Simulation summary

Compound  Symmetry  Case  Theory  Remark  Result  expt.
La2MoO6  I41/acd  -  HSE06 hybrid DFT  -  theoretical electronic band gap 4.00 eV  optical gap = 3.65 eV (at an unstated temperature, by reflection spectroscopy, on a powder)
ZnTl₂Cl₂  I4/mmm  -  DFT (PBEsol)  doubtful: the cell is unstable against strain in DFT  elastic constant C11 8.82 GPa; elastic constant C12 14.99 GPa; elastic constant C13 9.34 GPa; elastic constant C33 17.64 GPa; elastic constant C44 -5.11 GPa  -
Cs₂HfTe₃  C2/c  -  r2SCAN meta-GGA  -  formation energy per atom -1.25 eV atom⁻¹  -
HfTiO4  P2/c  at 300 K  r2SCAN meta-GGA  -  median heat-carrier MFP 14 nm; median group velocity of heat-carrying phonons 3.1 km/s; median phonon lifetime (heat-carrying modes) 4.6 ps  -
iridium(111)/1L tungsten diselenide contact  -  -  r2SCAN+rVV10  -  Wad (unrelaxed) 1.030 J m-2; interlayer distance 2.53 angstrom; contact work function 5.610 eV; vacuum-level shift ΔE_vac upon sheet adsorption -1.159 eV  -
La2NiGe2  C2/m  -  r2SCAN meta-GGA  -  main component Vzz of the EFG tensor at Ni 6.46 ×10²¹ V/m²; EFG asymmetry parameter η at the Ni site 0.11; modulus of the nickel nuclear quadrupole coupling e²Qq/h 25.3 MHz; highest nuclear quadrupole resonance frequency of nickel 12.7 MHz  -
AuGeAs  C2  -  HSE06 hybrid DFT  -  theoretical electronic band gap 0.46 eV  -
Ag₈AlSn₂  P-1  -  r2SCAN meta-GGA  metallic, and in good metals electrons carry most of the heat  bulk/shear modulus ratio 4.26; longitudinal sound velocity 3.56 km/s; shear wave velocity 1.51 km/s; vm 1.70 km/s; Debye temperature TD 193 K; theoretical minimum κL 0.53 W/m-K  -
NH4VO(PO4)·H2O  P21  -  r2SCAN+U+rVV10  -  bulk/shear modulus ratio 1.54; longitudinal sound velocity 4.04 km/s; shear wave velocity 2.38 km/s; vm 2.64 km/s; Debye temperature TD 378 K; theoretical minimum κL 1.1 W/m-K  -
molybdenite (MoS₂)  P6₃/mmc  zinc on the molybdenum site (ZnMo)  r2SCAN+rVV10 with HSE06 band edges  further charges may be stable  ZPL (h⁺ capture at q = -2) 1.05 eV; relaxation energy E_rel (hole capture, initial charge -2) 0.03 eV; luminescence band maximum for radiative capture of a hole by the defect with charge -2 1.02 eV; PL band width W(300 K) for hole capture by the -2 state 0.09 eV  -
Mn2PdBi2  I4/mmm  -  r2SCAN+rVV10  -  density 9.77 g/cm³; energy above the lowest-energy combination of other phases 97 meV per atom; crystal binding energy relative to isolated atoms 3.43 eV atom⁻¹; density of states at the Fermi level 0.43 per eV per atom  -
La2ScSn  P4/mmm  -  r2SCAN meta-GGA  -  ε2 at 3 eV excluding the intraband (Drude) term 12; ε2 at 5 eV excluding the intraband (Drude) term 7.7  -
NiMnO2(OH)  Cmc21  at 600 K  r2SCAN+U  -  ω at 50% κph accumulation 108 cm⁻¹; ω at 90% κph accumulation 263 cm⁻¹  -
La₂ZnRhO₆  P2₁/c  neutral oxygen-site vacancy (VO), 4e (0.26, 0.72, 0.46), O-rich environment  r2SCAN meta-GGA  -  formation energy without structural relaxation 3.69 eV; total magnetic moment change ΔM -2 Bohr magnetons  -
RaF2  Fm-3m  -  r2SCAN meta-GGA  -  bulk/shear modulus ratio 2.50; longitudinal sound velocity 3.56 km/s; shear wave velocity 1.82 km/s; vm 2.04 km/s; Debye temperature TD 217 K; theoretical minimum κL 0.51 W/m-K  -
SbB2O4F  P32  at 300 K  r2SCAN meta-GGA  -  wavenumber below which modes carry 50% of the heat in a polycrystal with 100 nm grains 63 cm⁻¹; wavenumber below which modes carry 90% of the heat in a polycrystal with 100 nm grains 356 cm⁻¹  -